Computed values

When tetragonal K2Cd(N3)4 (space group #82) is calculated with DD-r2SCANH with spin-orbit coupling, the calculated VBM–CBM gap is 6.6 eV.

When α-ThC2 (space group #15) is calculated with r2SCAN meta-GGA, the ω_max(Γ) without LO-TO splitting is 1552 1/cm, the frequency of the lowest-lying optical mode is 82 1/cm and the root-mean-square vibrational frequency is 587 1/cm.

When sphalerite (ZnS) (P = 10 GPa) is calculated with DFT-LDA (remark: doubtful), the linear CTE α_avg (300 K) is 1.516 ppm/K. When ZnS (F-43m) at ambient pressure is measured, the linear thermal expansion coefficient is 7 10⁻⁶/K (300 K, multispectral grade).

We ran HSE06 hybrid DFT on trigonal AgInSn2S6 (space group #162) and found that its V/N is 23 Å³ per atom.

When tetragonal BaCdO2 (space group #123) is calculated with r2SCAN meta-GGA, the density is 6.65 g/cm^3, the energy relative to competing phases is 131 meV atom⁻¹, the E_coh is 4.12 eV per atom and the density of states at the Fermi level is 0.09 per eV per atom.

When TiAu4 (space group I4/m) is calculated with r2SCAN meta-GGA, the V/N is 17 Å³ per atom.

When orthorhombic PbSnS2 (space group #26) is calculated with r2SCAN+rVV10, the enthalpy of formation is -0.6 eV per atom.

We ran vdW-DF-cx on delafossite CuGaO2 (space group #166) (P = 5 GPa) and found that its lowest zone-centre optic mode frequency (negative when imaginary) is 113.1 1/cm.

We ran PBE0 on tetragonal Li2BeGeO4 (space group #82) and found that its calculated min. direct gap is 7.30 eV and its density is 3.56 g/cm^3.

When hexagonal Cs3Ti2Br9 (space group #194) is calculated with r2SCAN+U+rVV10, the maximum altermagnetic spin splitting is 0.00 eV, the average altermagnetic (AM) splitting of opposite-spin bands is 0.000 eV and the energy of the lowest non-altermagnetic order relative to the lowest altermagnetic order is 0.1 meV per magnetic atom.

We ran PBEsol, from the optical spectrum on rhombohedral Sr2PdSiC6 (space group #160) (wavelength: 800, thickness: 10) and found that its plasma frequency of the conduction electrons is 3.74 eV.

We ran DFT (PBEsol) on orthorhombic Ta3VBC3 (space group #63) and found that its density is 12.69 g/cm^3 and its density of states at the Fermi level is 0.36 per eV per atom.

We ran r2SCAN meta-GGA on tetragonal Mn2PbAs2 (space group #139) and found that its largest local moment is 3.86 μ_B, its volume magnetization μ0M is 0.00 T, its unsigned degree of spin polarisation at EF is 0.0 % and its energy change from FM to the most stable non-FM ordering is -295 meV per magnetic atom.

We ran r2SCAN+rVV10 on monoclinic CsLiBe2O3 (space group #8) and found that its density is 3.15 g/cm^3, its energy relative to competing phases is 61 meV atom⁻¹ and its E_coh is 5.07 eV per atom.

When orthorhombic FeSbAs (space group #31) (+1% biaxial strain parallel to (001)) is calculated with DFT (PBE), the E(ε) − E(0) is 3.013 meV atom⁻¹ and the average of the two in-plane principal stresses (tension taken as positive) is 2.732 GPa.

We ran r2SCAN+rVV10 on Li2MgSiSe4 (space group I-4) and found that its density is 3.39 g/cm^3, its energy relative to competing phases is 6 meV atom⁻¹ and its E_coh is 3.71 eV per atom.

When rock salt ScSe is calculated with optB88-vdW, the DOS near EF (about ±0.4 eV) is 0.587 states/eV per atom.

We ran DFT (PBEsol) on trigonal Pt2Al3 (space group #164) (lattice fixed to that of Pt2Cu3) and found that its DOS near EF (about ±0.2 eV) is 0.166 states/eV per atom.

When hexagonal WMoSe4 (space group #187) is calculated with rev-vdW-DF2, the hole eff. mass (directional harmonic avg.) is 0.953 m_0.

When triclinic Na2As2SeS3 (space group #1) is calculated with r2SCAN meta-GGA, the magnetic moment per atom is 0.0 μ_B/atom.

We ran DFT (PBEsol) on orthorhombic MnCoPtNi (space group #25) and found that its enthalpy of formation is -0.1 eV per atom.

When hexagonal Pb2CdF6 (space group #189) is calculated with HSE06 hybrid DFT, the magnetic moment per atom is 0.0 μ_B/atom.

When rock salt YSe (space group #225) (-2% biaxial strain parallel to (001)) is calculated with DFT (PBEsol), the V/N is 22 Å³ per atom. Measurements on unstrained YSe (Fm-3m) find a volume of 23.19 Å³/atom (diffraction).

When monoclinic YSbO4 (space group #13) is calculated with r2SCAN meta-GGA, the electron effective mass m* is 0.50 m_0.

We ran r2SCAN+U on CeLuPaO6 (space group Imm2) and found that its density is 9.22 g/cm^3 and its energy relative to competing phases is 5 meV atom⁻¹.

We ran r2SCAN meta-GGA on cubic LuMgPt2 (space group #225) and found that its density is 13.67 g/cm^3, its energy relative to competing phases is 32 meV atom⁻¹, its E_coh is 5.46 eV per atom and its density of states at the Fermi level is 0.45 per eV per atom.

When LiMg2TcN4 (space group Pc) is calculated with r2SCAN meta-GGA, the enthalpy of formation is -0.7 eV per atom.

We ran DFT (PBEsol) on hexagonal ThPtGe (space group #186) and found that its density is 13.07 g/cm^3 and its density of states at the Fermi level is 0.24 per eV per atom.

We ran the learned potential PET-OMATPES, at its own relaxed structure and not DFT's on Ba2CoAsO6 (space group R-3m) and found that its MLIP-relaxed volume is 13.01 Å³ per atom, its formation energy from a machine learning potential at its own optimized geometries is -2.181 eV per atom and its energy relative to competing phases from a machine-learning potential at its own optimized geometries is 100 meV atom⁻¹.

When tetragonal ThNCl (space group #129) is calculated with r2SCAN+D4, the magnetic moment per atom is 0.0 μ_B/atom.

We ran DFT (PBEsol) on monoclinic Ti4Si3Ge (space group #10) and found that its enthalpy of formation is -0.6 eV per atom.

We ran GLLB-SC on cubic Sr2FeH6 (space group #225) and found that its calculated GLLB-SC band gap is 3.20 eV.